DFT results

Ti3NbC4 (R-3m) by r²SCAN -> G-modulus 205 GPa, Young's modulus 492 GPa; vs experiment: Ti0.75Nb0.25C (alloy, Fm-3m): Young's modulus 497 GPa (nanoindentation)